Simulation summary

Compound, Space group, System, Functional, Remark, Result, measured
ordered K₀.₅Na₀.₅, Pm-3m, -, GGA-PBEsol, doubtful, average linear thermal expansion coefficient at 300 K 71.32 ppm/°C; Gruneisen gamma at 300 K 1.433; Cp(300 K) 27.45 J/(mol K); entropy at 298.15 K 56.31 J/(mol K), -
bcc columbium (Nb), -, at 2 GPa, GGA-PBEsol, -, average linear thermal expansion coefficient at 300 K 7.028 ppm/°C; Gruneisen gamma at 300 K 1.676; Cp(300 K) 25.02 J/(mol K); entropy at 298.15 K 35.10 J/(mol K), "Nb (Im-3m) at ambient pressure: linear thermal expansion coefficient 7 10⁻⁶/K (at STP), heat capacity 24.6 J/(mol K) (298.15 K, evaluated compilation); Nb (bcc, Im-3m) at ambient pressure: Grüneisen parameter 1.6, standard entropy 36.5 J/(mol K) (298 K, uncertain)"
carobbiite (potassium fluoride) (KF), -, -, GGA-PBEsol, -, average linear thermal expansion coefficient at 300 K 32.57 ppm/°C; Gruneisen gamma at 300 K 1.580; Cp(300 K) 49.40 J/(mol K); entropy at 298.15 K 66.34 J/(mol K), "linear thermal expansion coefficient 31.2 10⁻⁶/K (rocksalt, 293 K), Grüneisen parameter 1.45 (298.15 K, thermodynamic), heat capacity 49.04 J/(mol K) (298 K), standard entropy 66.57 J/(mol K) (298 K)"
rock-salt titanium(IV) carbide (TiC), Fm-3m, -, GGA-PBEsol, -, average linear thermal expansion coefficient at 300 K 5.493 ppm/°C; Gruneisen gamma at 300 K 1.542; Cp(300 K) 34.24 J/(mol K); entropy at 298.15 K 24.18 J/(mol K), "linear thermal expansion coefficient 7.7 10⁻⁶/K (ceramic, mean up to this temperature), heat capacity 8.08 cal/(mol K) (298.15 K, low-temperature calorimetry), standard entropy 24.2 J/(mol K) (298 K)"
ordered Sn₀.₅Ge₀.₅O₂, I4₁md, -, GGA-PBEsol, -, average linear thermal expansion coefficient at 300 K 5.612 ppm/°C; Gruneisen gamma at 300 K 1.161; Cp(300 K) 55.14 J/(mol K); entropy at 298.15 K 50.37 J/(mol K), -
platinum (Pt), Fm-3m, -, GGA-PBEsol, -, average linear thermal expansion coefficient at 300 K 8.161 ppm/°C; Gruneisen gamma at 300 K 2.557; Cp(300 K) 25.76 J/(mol K); entropy at 298.15 K 40.64 J/(mol K), "linear thermal expansion coefficient 9 10⁻⁶/K (face-centered cubic), Grüneisen parameter 2.54 (fcc, 298 K, from expansion, compressibility and heat capacity), heat capacity 26.1 J/(mol K) (fcc, 293 K), standard entropy 41.63 J/(mol K) (fcc, 298 K)"
zinc-blende CdS, F-43m, -, GGA-PBEsol, -, average linear thermal expansion coefficient at 300 K 3.629 ppm/°C; Gruneisen gamma at 300 K 0.432; Cp(300 K) 46.36 J/(mol K); entropy at 298.15 K 72.80 J/(mol K), "CdS (greenockite, P63mc): heat capacity 47.29 J/(mol K) (298 K); CdS (wurtzite, P63mc): linear thermal expansion coefficient 4 10⁻⁶/K, Grüneisen parameter -0.8 (low-temperature limit, from thermal expansion), standard entropy 71 J/(mol K) (298 K)"
V, Im-3m, -, GGA-PBE, -, average linear thermal expansion coefficient at 300 K 8.692 ppm/°C; Gruneisen gamma at 300 K 1.595; Cp(300 K) 24.79 J/(mol K); entropy at 298.15 K 30.78 J/(mol K), "linear thermal expansion coefficient 8.3 10⁻⁶/K (bcc, 273 to 373 K), Grüneisen parameter 1.3 (295 K, from tabulated expansion), heat capacity 24.9 J/(mol K) (bcc, 293 K), standard entropy 7.05 cal/(mol K) (bcc, 298 K)"
Cu₃InGa₂O₆, C2/m, -, PET-OMAD-S (machine-learned potential), -, average linear thermal expansion coefficient at 300 K 6.411 ppm/°C; Gruneisen gamma at 300 K 0.981; Cp(300 K) 238.4 J/(mol K); entropy at 298.15 K 268.3 J/(mol K), -
ZnCdTe2, P-4m2, -, LDA, -, average linear thermal expansion coefficient at 300 K 6.343 ppm/°C; Gruneisen gamma at 300 K 0.717; Cp(300 K) 97.00 J/(mol K); entropy at 298.15 K 173.44 J/(mol K), -
half-Heusler lithium zinc phosphide (LiZnP), -, -, PET-OMAD-S (machine-learned potential), -, average linear thermal expansion coefficient at 300 K 16.68 ppm/°C; Gruneisen gamma at 300 K 1.445; Cp(300 K) 66.42 J/(mol K); entropy at 298.15 K 73.68 J/(mol K), -
ordered Hf₀.₂₅Ti₀.₇₅NiSn, P-43m, -, PET-OMAD-S (machine-learned potential), -, average linear thermal expansion coefficient at 300 K 9.199 ppm/°C; Gruneisen gamma at 300 K 1.594; Cp(300 K) 70.59 J/(mol K); entropy at 298.15 K 91.41 J/(mol K), -
bcc elemental tantalum (Ta), -, -, GGA-PBEsol, -, average linear thermal expansion coefficient at 300 K 6.555 ppm/°C; Gruneisen gamma at 300 K 1.752; Cp(300 K) 25.42 J/(mol K); entropy at 298.15 K 41.25 J/(mol K), "linear thermal expansion coefficient 6.5 10⁻⁶/K (bcc, 293 K), Grüneisen parameter 1.68, heat capacity 25 J/(mol K) (bcc, 293 K), standard entropy 9.94 cal/(mol K) (single crystal, 298 K)"
B1 sodium fluoride (NaF), -, -, PET-OMAD-S (machine-learned potential), -, average linear thermal expansion coefficient at 300 K 34.92 ppm/°C; Gruneisen gamma at 300 K 1.618; Cp(300 K) 47.70 J/(mol K); entropy at 298.15 K 52.28 J/(mol K), "linear thermal expansion coefficient 32.5 10⁻⁶/K (NaCl structure, 300 K, X-ray), Grüneisen parameter 1.5 (295 K, quoted experimental value), heat capacity 49.2 J/(mol K), standard entropy 51.46 J/(mol K) (298.15 K)"
Hf3TiC4, Pm-3m, -, PET-OMAD-S (machine-learned potential), -, average linear thermal expansion coefficient at 300 K 6.514 ppm/°C; Gruneisen gamma at 300 K 1.710; Cp(300 K) 153.20 J/(mol K); entropy at 298.15 K 154.48 J/(mol K), -
Rh₂AlZn, P4/mmm, -, GGA-PBEsol, -, average linear thermal expansion coefficient at 300 K 9.149 ppm/°C; Gruneisen gamma at 300 K 1.965; Cp(300 K) 93.60 J/(mol K); entropy at 298.15 K 111.96 J/(mol K), -
rock-salt muriate of potash (KCl), -, -, GGA-PBEsol, -, average linear thermal expansion coefficient at 300 K 37.86 ppm/°C; Gruneisen gamma at 300 K 1.602; Cp(300 K) 51.20 J/(mol K); entropy at 298.15 K 82.92 J/(mol K), "linear thermal expansion coefficient 36 10⁻⁶/K (sylvite), Grüneisen parameter 1.49 (NaCl structure, 298 K, thermal expansion data), heat capacity 51.3 J/(mol K) (298 K), standard entropy 82.57 J/(mol K) (298.15 K)"
B2 YZn, Pm-3m, -, GGA-PBE, -, average linear thermal expansion coefficient at 300 K 13.03 ppm/°C; Gruneisen gamma at 300 K 1.327; Cp(300 K) 50.80 J/(mol K); entropy at 298.15 K 85.32 J/(mol K), -
face-centered cubic gold (Au), -, -, LDA, -, average linear thermal expansion coefficient at 300 K 13.45 ppm/°C; Gruneisen gamma at 300 K 3.183; Cp(300 K) 25.61 J/(mol K); entropy at 298.15 K 47.11 J/(mol K), "linear thermal expansion coefficient 14.5 10⁻⁶/K (298 to 523 K), Grüneisen parameter 2.91 (high-temperature harmonic limit, corrected to fixed volume, thermal expansion and bulk modulus), heat capacity 25.2 J/(mol K) (293 K, pure), standard entropy 47.4 J/(mol K) (298.15 K, evaluated compilation)"
LuRu2Sn, Fm-3m, -, GGA-PBEsol, -, average linear thermal expansion coefficient at 300 K 8.470 ppm/°C; Gruneisen gamma at 300 K 1.843; Cp(300 K) 99.72 J/(mol K); entropy at 298.15 K 146.80 J/(mol K), -
D03 Ta3W, Fm-3m, -, GGA-PBEsol, -, average linear thermal expansion coefficient at 300 K 5.966 ppm/°C; Gruneisen gamma at 300 K 1.744; Cp(300 K) 99.96 J/(mol K); entropy at 298.15 K 151.40 J/(mol K), -
Mg₄Ni₃AgSb₄, P-43m, -, PET-OMAD-S (machine-learned potential), -, average linear thermal expansion coefficient at 300 K 13.74 ppm/°C; Gruneisen gamma at 300 K 1.617; Cp(300 K) 287.4 J/(mol K); entropy at 298.15 K 398.2 J/(mol K), -
SrGa₄, Fmmm, -, PET-OMAD-S (machine-learned potential), -, average linear thermal expansion coefficient at 300 K 25.10 ppm/°C; Gruneisen gamma at 300 K 1.992; Cp(300 K) 126.00 J/(mol K); entropy at 298.15 K 202.30 J/(mol K), -
lithium hexafluoroarsenate(V) (LiAsF6), R-3, -, GGA-PBEsol, doubtful, average linear thermal expansion coefficient at 300 K 53.13 ppm/°C; α⊥c(300 K) 67.24 ppm/°C; CTE ∥ c at 300 K 24.90 ppm/°C; Gruneisen gamma at 300 K 0.979; Cp(300 K) 164.16 J/(mol K); entropy at 298.15 K 178.72 J/(mol K), "heat capacity 162.5 J/(mol K) (298.15 K, adiabatic calorimetry), standard entropy 173.4 J/(mol K) (298.15 K, adiabatic calorimetry)"
zinc-blende indium monophosphide (InP), -, at 2 GPa, LDA, -, average linear thermal expansion coefficient at 300 K 2.885 ppm/°C; Gruneisen gamma at 300 K 0.451; Cp(300 K) 44.78 J/(mol K); entropy at 298.15 K 63.12 J/(mol K), "InP (F-43m) at ambient pressure: linear thermal expansion coefficient 4.5 10⁻⁶/K (300 K), Grüneisen parameter 0.6 (high-temperature value, thermal expansion), standard entropy 59.8 J/(mol K) (298.15 K, evaluated compilation); InP (cubic, F-43m) at ambient pressure: heat capacity 45.4 J/(mol K) (300 K)"
body-centered cubic elemental potassium (K), -, -, GGA-PBEsol, doubtful, average linear thermal expansion coefficient at 300 K 63.49 ppm/°C; Gruneisen gamma at 300 K 1.196; Cp(300 K) 27.07 J/(mol K); entropy at 298.15 K 62.30 J/(mol K), "linear thermal expansion coefficient 83 10⁻⁶/K (bcc, 293 K), Grüneisen parameter 1.34 (293 K, from expansion), heat capacity 29.5 J/(mol K) (bcc, 298 K), standard entropy 15.2 cal/(mol K) (298 K, heat capacity integration)"
ScNi, Pm-3m, -, GGA-PBEsol, -, average linear thermal expansion coefficient at 300 K 12.25 ppm/°C; Gruneisen gamma at 300 K 1.667; Cp(300 K) 49.04 J/(mol K); entropy at 298.15 K 69.24 J/(mol K), -
stishovite (SiO2), P42/mnm, -, PET-OMAD-S (machine-learned potential), -, average linear thermal expansion coefficient at 300 K 4.559 ppm/°C; Gruneisen gamma at 300 K 1.260; Cp(300 K) 42.78 J/(mol K); entropy at 298.15 K 25.257 J/(mol K), "linear thermal expansion coefficient 8 10⁻⁶/K (stishovite, along a, 291 to 773 K), Grüneisen parameter 1.57 (stishovite, polycrystal, 298 K, ultrasonic pulse), heat capacity 42.3 J/(mol K) (stishovite), standard entropy 24 J/(mol K) (polycrystal, 298.15 K, thermal relaxation calorimetry)"
SrAg, P4/mmm, -, PET-OMAD-S (machine-learned potential), -, average linear thermal expansion coefficient at 300 K 25.34 ppm/°C; Gruneisen gamma at 300 K 1.629; Cp(300 K) 51.02 J/(mol K); entropy at 298.15 K 101.42 J/(mol K), -
Li8Se3S, Pm-3m, -, PET-OMAD-S (machine-learned potential), -, average linear thermal expansion coefficient at 300 K 28.89 ppm/°C; Gruneisen gamma at 300 K 1.398; Cp(300 K) 268.8 J/(mol K); entropy at 298.15 K 290.9 J/(mol K), -
NaCl-type strontium monoxide (SrO), -, at 9 GPa, GGA-PBEsol, -, average linear thermal expansion coefficient at 300 K 7.774 ppm/°C; Gruneisen gamma at 300 K 1.339; Cp(300 K) 44.14 J/(mol K); entropy at 298.15 K 49.60 J/(mol K), "SrO (Fm-3m) at ambient pressure: linear thermal expansion coefficient 13.7 10⁻⁶/K (295 K, compiled room-temperature measurements), heat capacity 45 J/(mol K) (298.15 K, evaluated compilation), standard entropy 54.4 J/(mol K) (298.15 K, evaluated compilation); SrO (NaCl structure, Fm-3m) at ambient pressure: Grüneisen parameter 1.68 (thermodynamic)"
rock-salt YS, Fm-3m, at 0.5 GPa, PET-OMAD-S (machine-learned potential), -, average linear thermal expansion coefficient at 300 K 11.13 ppm/°C; Gruneisen gamma at 300 K 1.763; Cp(300 K) 46.32 J/(mol K); entropy at 298.15 K 59.14 J/(mol K), -